Simulation summary

Crystal & Symmetry & Case & Method & Remark & Result & observed \\
\hline
trigonal PdF$_3$ & P321 & - & DFT (r2SCAN) & - & molar heat capacity at constant volume at 50 K 18.8 J/(mol K); molar heat capacity at constant volume at 100 K 45.2 J/(mol K); molar heat capacity at constant volume at 200 K 74.4 J/(mol K); molar heat capacity at constant volume at 298 K 86.0 J/(mol K); molar heat capacity at constant volume at 600 K 96.0 J/(mol K); molar heat capacity at constant volume at 1000 K 98.4 J/(mol K) & - \\
Y8IrS3 & P63mc & - & r2SCAN+rVV10 & - & energy above the hull (EAH) 89 meV atom⁻¹; cohesive energy E$_c$ 5.56 eV/atom; Fermi-level density of states 0.35 per eV per atom; bare electronic specific heat coefficient γ 10.1 mJ/(mol K²); calculated density 5.14 g/cc; SOC-corrected formation energy -1.258 eV/atom & - \\
Ni3Sn with Co on 4 of 18 Ni sites and Sb on 2 of 6 Sn sites & - & - & DFT (r2SCAN) & it fails the test of stability & volume change relative to the constituent elements -16.12 %; formation energy -0.0621 eV/atom; formation energy relative to competing phases 0.0911 eV/atom & - \\
orthorhombic ScGa$_5$ & Cmmm & - & DFT (r2SCAN) & - & energy above the hull (EAH) 127 meV atom⁻¹; cohesive energy E$_c$ 3.25 eV/atom; Fermi-level density of states 0.48 per eV per atom; bare electronic specific heat coefficient γ 6.72 mJ/(mol K²); calculated density 6.29 g/cc & - \\
CoPd4Al5 & P4/mmm & - & DFT (r2SCAN) & - & energy above the hull (EAH) 38 meV atom⁻¹; cohesive energy E$_c$ 4.72 eV/atom; Fermi-level density of states 0.30 per eV per atom; bare electronic specific heat coefficient γ 7.0 mJ/(mol K²); calculated density 7.52 g/cc & - \\
rhombohedral V$_3$N$_2$ & R$\bar{3}$c & - & PBEsol+DMFT & - & electronic specific heat coefficient C$_{el}$/T 10.625 mJ/(mol K²) & - \\
hexagonal BeO & P6$_3$/m & - & DFT (r2SCAN) & - & lowest ω$_{opt}$(Γ) (< 0 if imaginary) 244.8 cm⁻¹; C$_P$(T = 300 K) 26.76 J/(mol K); standard entropy at 298.15 K 16.536 J/(mol K) & BeO (P63mc): heat capacity 25.76 J/(mol K) (300 K), standard entropy 14 J/(mol K) (298 K) \\
tetragonal Ba$_2$CaCu$_2$Tl$_2$O$_8$ & I4/mmm & - & PBEsol+DMFT & - & electronic specific heat coefficient C$_{el}$/T 4.83 mJ/(mol K²) & - \\
orthorhombic KV$_3$O$_7$ & Pmmn & - & harmonic phonons (r2SCAN+U, with PBEsol+U's Born charges) & - & ratio of upper to lower edge of the lowest phonon band gap (r2SCAN+U, 1 if no gap) 1.03; E$_{ZPE}$ (r²SCAN+U) 72.4 meV atom⁻¹; r2SCAN+U vibrational entropy S$_{vib}$ at 298 K 227 J/(mol K); vibrational heat capacity C$_v$ at 298 K from r2SCAN+U harmonic phonons 202 J/(mol K) & - \\
Co2IrAl4 & R-3m & - & DFT (r2SCAN) & - & energy above the hull (EAH) 136 meV atom⁻¹; cohesive energy E$_c$ 4.97 eV/atom; Fermi-level density of states 0.59 per eV per atom; bare electronic specific heat coefficient γ 9.66 mJ/(mol K²); calculated density 7.40 g/cc; SOC-corrected formation energy -0.544 eV/atom & - \\
orthorhombic MgRuB & Fddd & - & DFT (r2SCAN) & - & energy above the hull (EAH) 23 meV atom⁻¹; cohesive energy E$_c$ 5.01 eV/atom; Fermi-level density of states 0.22 per eV per atom; bare electronic specific heat coefficient γ 1.59 mJ/(mol K²); calculated density 5.78 g/cc & - \\
Mg8Mn3O11 & R-3m & - & r2SCAN+U & - & molar heat capacity at constant volume at 50 K 22 J/(mol K); molar heat capacity at constant volume at 100 K 121 J/(mol K); molar heat capacity at constant volume at 200 K 323 J/(mol K); molar heat capacity at constant volume at 298 K 422 J/(mol K); molar heat capacity at constant volume at 600 K 513 J/(mol K); molar heat capacity at constant volume at 1000 K 535 J/(mol K) & - \\
tetragonal HfTi$_2$Ru$_3$ & P4/mmm & - & DFT (r2SCAN) & - & energy above the hull (EAH) 27 meV atom⁻¹; cohesive energy E$_c$ 6.59 eV/atom; Fermi-level density of states 0.22 per eV per atom; bare electronic specific heat coefficient γ 3.06 mJ/(mol K²); calculated density 10.49 g/cc; SOC-corrected formation energy -0.823 eV/atom & - \\
orthorhombic Y$_2$MnCo$_2$ & Immm & - & DFT (r2SCAN) & - & energy above the hull (EAH) 57 meV atom⁻¹; cohesive energy E$_c$ 4.27 eV/atom; Fermi-level density of states 0.50 per eV per atom; bare electronic specific heat coefficient γ 5.90 mJ/(mol K²); calculated density 6.18 g/cc & - \\
tetragonal Fr$_3$Cu$_2$Cl$_6$ & I4/mmm & - & r2SCAN+rVV10 & - & energy above the hull (EAH) 36 meV atom⁻¹; Fermi-level density of states 0.13 per eV per atom; bare electronic specific heat coefficient γ 3.3 mJ/(mol K²); calculated density 5.04 g/cc; SOC-corrected formation energy -1.576 eV/atom & - \\
hexagonal Ni$_2$Co$_3$S$_8$ & P6$_3$mc & - & DFT (r2SCAN) & - & energy above the hull (EAH) 98 meV atom⁻¹; cohesive energy E$_c$ 4.02 eV/atom; Fermi-level density of states 0.48 per eV per atom; bare electronic specific heat coefficient γ 14.7 mJ/(mol K²); calculated density 4.71 g/cc & - \\
orthorhombic CaVO$_3$ & - & - & PBEsol+DMFT & - & electronic specific heat coefficient C$_{el}$/T 8.800 mJ/(mol K²) & Sommerfeld coefficient 9.25 mJ/(mol K²) (below 20 K, by heat-pulse calorimetry, on a polycrystal) \\
monoclinic La$_6$NTe$_5$ & C2/m & - & r2SCAN+rVV10 & - & energy above the hull (EAH) 93 meV atom⁻¹; cohesive energy E$_c$ 5.28 eV/atom; Fermi-level density of states 0.65 per eV per atom; bare electronic specific heat coefficient γ 18.5 mJ/(mol K²); calculated density 6.65 g/cc; SOC-corrected formation energy -1.715 eV/atom & - \\
tetragonal Ti$_2$Co$_2$NiCuZnIn & P4/nmm & double counting: fixed, bands: r2scan, kelvin: 600 & r2SCAN+DMFT at 600 K with a fixed double counting & - & percentage of magnetic-ion-derived states at the poorer edge of the DMFT gap E$_g$, reported as 0 if E$_g$ is zero or set by a wide band 0.00 %; electronic heat capacity coefficient by DMFT 25.6 mJ/(mol K²) & - \\
Sr2MgCu6Zn & C2/m & - & DFT (r2SCAN) & - & energy above the hull (EAH) 85 meV atom⁻¹; cohesive energy E$_c$ 3.05 eV/atom; Fermi-level density of states 0.42 per eV per atom; bare electronic specific heat coefficient γ 9.9 mJ/(mol K²); calculated density 5.42 g/cc & - \\
tetragonal ZrS & P4/nmm & - & DFT (r2SCAN) & - & isobaric heat capacity at 300 K 47.6 J/(mol K); specific heat capacity at 300 K 0.386 J/g·K; electronic part of the specific heat 0.8 J/(mol K) & - \\
tetragonal Sc$_2$MgAu & P4/mmm & - & DFT (r2SCAN) & - & energy above the hull (EAH) 66 meV atom⁻¹; cohesive energy E$_c$ 3.77 eV/atom; Fermi-level density of states 0.28 per eV per atom; bare electronic specific heat coefficient γ 2.60 mJ/(mol K²); calculated density 6.35 g/cc; SOC-corrected formation energy -0.492 eV/atom & - \\
hexagonal WNb$_2$S$_6$ & P$\bar{6}$m2 & - & PBEsol+DMFT & - & electronic specific heat coefficient C$_{el}$/T 14.733 mJ/(mol K²) & - \\
tetragonal Sc$_6$CoIr$_3$Sn$_2$ & I4mm & - & PBEsol+DMFT & - & electronic specific heat coefficient C$_{el}$/T 16.97 mJ/(mol K²) & - \\
monoclinic Sc$_2$Cr$_4$Ga$_3$C$_3$ & C2/c & - & DFT (r2SCAN) & - & energy above the hull (EAH) 0.0 meV atom⁻¹; cohesive energy E$_c$ 4.87 eV/atom; Fermi-level density of states 0.34 per eV per atom; bare electronic specific heat coefficient γ 9.6 mJ/(mol K²); calculated density 5.97 g/cc & - \\
V3Al & P4/mmm & - & PBEsol+DMFT & - & electronic specific heat coefficient C$_{el}$/T 8.508 mJ/(mol K²) & - \\
rhombohedral TiSnS$_2$ & R$\bar{3}$m & - & DFT (r2SCAN) & - & energy above the hull (EAH) 35 meV atom⁻¹; cohesive energy E$_c$ 4.58 eV/atom; Fermi-level density of states 0.57 per eV per atom; bare electronic specific heat coefficient γ 5.40 mJ/(mol K²); calculated density 4.51 g/cc; SOC-corrected formation energy -1.110 eV/atom & - \\
D022 NbAl3 & I4/mmm & - & PBEsol+DMFT & - & electronic specific heat coefficient C$_{el}$/T 1.644 mJ/(mol K²) & - \\
monoclinic ZnP$_2$O$_6$ & Cc & - & DFT (r2SCAN) & - & molar heat capacity at constant volume at 50 K 30.6 J/(mol K); molar heat capacity at constant volume at 100 K 63.9 J/(mol K); molar heat capacity at constant volume at 200 K 111.6 J/(mol K); molar heat capacity at constant volume at 298 K 142.2 J/(mol K); molar heat capacity at constant volume at 600 K 189.9 J/(mol K); molar heat capacity at constant volume at 1000 K 209.7 J/(mol K) & - \\
tetragonal Pd$_4$Pt$_5$Ga$_4$ & I4/m & - & DFT (r2SCAN) & - & energy above the hull (EAH) 30 meV atom⁻¹; cohesive energy E$_c$ 4.88 eV/atom; Fermi-level density of states 0.38 per eV per atom; bare electronic specific heat coefficient γ 11.6 mJ/(mol K²); calculated density 14.46 g/cc; SOC-corrected formation energy -0.539 eV/atom & - \\
CdInSbTe & R3m & - & r2SCAN+rVV10 & - & molar heat capacity at constant volume at 50 K 50.0 J/(mol K); molar heat capacity at constant volume at 100 K 79.2 J/(mol K); molar heat capacity at constant volume at 200 K 93.6 J/(mol K); molar heat capacity at constant volume at 298 K 96.8 J/(mol K); molar heat capacity at constant volume at 600 K 99.2 J/(mol K); molar heat capacity at constant volume at 1000 K 99.6 J/(mol K) & - \\
orthorhombic Zr$_2$CdIn & Cmmm & - & DFT (r2SCAN) & - & energy above the hull (EAH) 0.0 meV atom⁻¹; cohesive energy E$_c$ 4.02 eV/atom; Fermi-level density of states 0.69 per eV per atom; bare electronic specific heat coefficient γ 6.52 mJ/(mol K²); calculated density 7.86 g/cc & - \\